DFT results

## Ge2Sb4SeTe7 (Cm), substitutional Ti impurity at the Sb site (site 1 of 4), 1-in-12 replacement
PBE0 results
calculated largest Eg near the Fermi energy: 0.989 eV
calculated E_gap (HOMO-LUMO): 0.989 eV
total spin moment ms of the cell: 1 μB
largest single-site spin moment (m_max): 0.971 μB

## thortveitite (Sc2Si2O7) (C2/m)
LDA+U results
calculated largest Eg near the Fermi energy: 4.206 eV
calculated E_gap (HOMO-LUMO): 4.206 eV

## delafossite ScCuO2 (R-3m), Mn substituting for Sc, 1 in 13
DFT-HSE06 results
calculated largest Eg near the Fermi energy: 1.786 eV
calculated E_gap (HOMO-LUMO): 1.553 eV
total spin moment ms of the cell: 4 μB
largest single-site spin moment (m_max): 3.825 μB
expt.: undoped ScCuO2 (3-layer polytype, R-3m): optical gap = 3.88 eV (powder, UV-vis absorption spectra)

## Hf3ZrO8 (I-42m), In substituting for Hf (site 2 of 2), 1 in 12
DFT-HSE06 results
calculated largest Eg near the Fermi energy: 5.816 eV
calculated E_gap (HOMO-LUMO): 0.000 eV

## AlFeMgO4 (Imma)
TASK results
calculated largest Eg near the Fermi energy: 2.828 eV
calculated E_gap (HOMO-LUMO): 2.828 eV

## ordered CdS0.875Se0.125 (P3m1), neutral S vacancy defect (site 5 of 7), 48-atom host supercell
PBEsol+D3(BJ) results
calculated largest Eg near the Fermi energy: 1.028 eV
calculated E_gap (HOMO-LUMO): 1.028 eV

## davemaoite (calcium metasilicate) (Pm-3m), substitutional Co impurity at the Ca site, with 25% cobalt
DD-RSH-CAM results
remark: doubtful: the cell's symmetry or starting geometry may have kept it from a lower structure
calculated largest Eg near the Fermi energy: 7.462 eV
calculated E_gap (HOMO-LUMO): 7.462 eV
largest single-site spin moment (m_max): 2.902 μB

## ordered Cd0.625Zn0.375S (P3m1), substitutional Ga impurity at the Cd site (site 2 of 5), 1-in-15 replacement
DFT-HSE06 results
calculated largest Eg near the Fermi energy: 1.807 eV
calculated E_gap (HOMO-LUMO): 0.000 eV

## Al5Ga2P7 (R3m)
DFT-r2SCAN results
calculated largest Eg near the Fermi energy: 1.826 eV
calculated E_gap (HOMO-LUMO): 1.826 eV

## Cd5S3Se2 (Imm2), neutral Se vacancy, 30-atom cell
DFT-r2SCAN results
calculated largest Eg near the Fermi energy: 1.792 eV
calculated E_gap (HOMO-LUMO): 1.792 eV

## InN4ScY2 (C2/m)
DFT-HSE06 results
calculated largest Eg near the Fermi energy: 1.940 eV
calculated E_gap (HOMO-LUMO): 1.940 eV

## Ag3K3Sb2 (R-3m), substitutional Ge impurity at the Sb site, 1-in-8 replacement
rMS-RPBEl results
calculated largest Eg near the Fermi energy: 0.896 eV
calculated E_gap (HOMO-LUMO): 0.000 eV